Computed values

Q: What does HSEsol give for Ag7Br9 (space group Imm2)?
A: The mean atomic volume is 26 A^3/atom.

Q: What does r2SCAN meta-GGA give for Li2Zn3 (space group P4132)?
A: The formation energy is -0.1 eV/atom.

Q: What does DFT (PBEsol) give for MgGeN2 (space group P3m1) (biaxially strained by -3% in the (0001) plane)?
A: The polycrystalline transverse sound velocity is 4.003 km s⁻¹ and the Debye temperature derived from elastic moduli is 591.9 K.

Task: estimate the r²SCAN+U result for FeVF6 (space group R-3).
Answer: mass per unit volume 3.66 g/cm3 and E_compound − E_competing phases 1 meV atom⁻¹

Task: estimate the r2SCAN meta-GGA result for B2 TiOs (space group Pm-3m).
Answer: bulk resistivity at room temperature 4 μΩ-cm

Q: What does r²SCAN+rVV10 give for USbS (space group P4/nmm) (remark: the magnetic order is undecided)?
A: The magnetic moment is 0.9 μ_B/atom.

Q: What does HSE06 hybrid DFT give for HfNBr (space group Pmmn)?
A: The calculated smallest direct band-gap energy Eg,dir is 3.23 eV.

Q: What does r²SCAN+D4 give for AuTeCl7 (space group P-1)?
A: The mass per unit volume is 3.69 g/cm3 and the E_compound − E_competing phases is 8 meV atom⁻¹.

When unstrained SiO2 (P42/mnm) is measured, the volume is 7.77 Å³/atom (diffraction).
Q: What does BKS (force field) give for stishovite (SiO2) (uniaxial strain ∥ [110]: +1%)?
A: The mean atomic volume is 8 A^3/atom.

As measured, ZrCoBi (F-43m) has a thermal conductivity of 8.9 W/(m K) (polycrystal, 295 K, less the electrons' part, laser flash).
Task: estimate the DFT (PBEsol) result for ZrCoBi (space group F-43m).
Answer: lowest zone-center optical phonon frequency (negative if imaginary) 178.7 cm⁻¹, average κL at 300 K 17.36 W m⁻¹ K⁻¹ and isotopically pure lattice thermal conductivity κ_pure at 300 K, averaged over x, y and z 17.69 W m⁻¹ K⁻¹

Q: What does r²SCAN+rVV10 with independent particles and r²SCAN+rVV10's gap, where absorption reaches 1 per μm give for KSnSb (space group P63mc) (remark: by direct transitions alone, 0.69 eV above the indirect gap)?
A: The absorption onset (α = 1 μm⁻¹) is 1.27 eV.

Q: What does DFT-LDA give for BaBe2Cl6 (space group P-1)?
A: The TD-DFT optical penetration depth δp at λ = 30.4 nm is 163.9 nm, the TD-DFT optical penetration depth δp at λ = 58.4 nm is 8.1 nm, the 30.4 nm reflectivity calculated with time-dependent DFT is 0.45 %, the 58.4 nm reflectivity calculated with time-dependent DFT is 15.3 % and the optical penetration depth at 30.4 nm divided by that at 58.4 nm is 20.3.

Q: What does HSEsol give for SrHgPI (space group Pmm2) (same cell size and shape as SrHgPBr)?
A: The calculated energy gap is 1.1 eV.

Measurements on MnS2 (hauerite, Pa-3) find a density of 3.46 g/cm³ (specific gravity).
Task: estimate the r²SCAN+rVV10 result for MnS2 (space group R-3m).
Answer: mass per unit volume 3.54 g/cm3 and E_coh per atom 4.00 eV/atom

Task: estimate the r2SCAN meta-GGA result for CaV2O6 (space group I4/mmm).
Answer: mean atomic volume 13 A^3/atom

Q: What does phonons at Γ and the response to a field (r²SCAN+D4) give for AuCl (space group I41/amd)?
A: The static dielectric constant εs (AMSET input) is 5.4 and the polar phonon effective energy ħω_eff is 20 meV.

When In2S3 (β, I41/amd) is measured, the density is 4.613 g/cm³ (single crystal). When In2S3 (β, tetragonal, spinel type, I41/amd) is measured, the smallest direct gap is 2.03 eV.
Task: estimate the HSE06 hybrid DFT result for In2S3 (space group Cm).
Answer: calculated smallest direct band-gap energy Eg,dir 1.89 eV, mass per unit volume 3.48 g/cm3 and E_compound − E_competing phases 19 meV atom⁻¹

Q: What does DFT-LDA give for TiSiC2 (space group P3m1)?
A: The calculated minimum direct energy gap is 1.012 eV.

Task: estimate the PBE+D3(BJ) result for rock-salt BaS (space group Fm-3m) (biaxially strained by +1.6% in the (001) plane).
Answer: lowest zone-center optical phonon frequency (negative if imaginary) 134.6 cm⁻¹

Task: estimate the r2SCAN meta-GGA result for Cs3Na3Lu2F12 (space group Ia-3d).
Answer: formation energy -3.5 eV/atom

Task: estimate the r2SCAN meta-GGA result for Ba2MnSb2O (space group I-4m2).
Answer: magnetic moment 0.0 μ_B/atom

Q: What does r2SCAN meta-GGA give for ReAlSi (space group C2/m)?
A: The magnetic moment is 0.0 μ_B/atom.

Measurements on GeO2 (phase not stated) find a formation enthalpy of -131.7 kcal/mol (298 K).
Task: estimate the r²SCAN+rVV10 result for GeO2 (space group Pnnm).
Answer: formation energy -1.8 eV/atom

Task: estimate the r2SCAN meta-GGA result for a (120)-oriented surface of NiSi2 (space group Pnnm) (treated as non-magnetic).
Answer: surface energy per unit area 1.4 J m-2

Task: estimate the r²SCAN fit to orders result for NaCr5Se8 (space group C2/m).
Answer: magnon band width W_mag (fit to spin configurations) 106 meV and Curie-Weiss temperature from energy mapping 414 K

Q: What does r²SCAN+U give for Lu3Ni2TaO9 (space group P21/c)?
A: The formation energy is -3.0 eV/atom.

Q: What does DFT (PBEsol) give for NaAlGa (space group P4/nmm) (remark: doubtful)?
A: The bulk resistivity at room temperature is 21 μΩ-cm.

Task: estimate the r2SCAN meta-GGA result for MnCr2Se4 (space group C2/m).
Answer: CBM effective mass 0.62 mₑ

Task: estimate the r2SCAN meta-GGA result for Ir3PtSi4 (space group Pm).
Answer: mean atomic volume 14 A^3/atom

Measurements on MgCl2 (R-3m) find a band gap of 9.2 eV.
Q: What does HSE06 hybrid DFT give for CdI2-type MgCl2?
A: The calculated smallest direct band-gap energy Eg,dir is 6.86 eV.

Task: estimate the r2SCAN meta-GGA result for BeZnSe2 (space group R3m).
Answer: reciprocal of the direction-averaged inverse hole effective mass 0.364 mₑ

Q: What does HSE06 hybrid DFT give for Na3Cu3O2Te (space group R-3m)?
A: The calculated energy gap is 0.9 eV.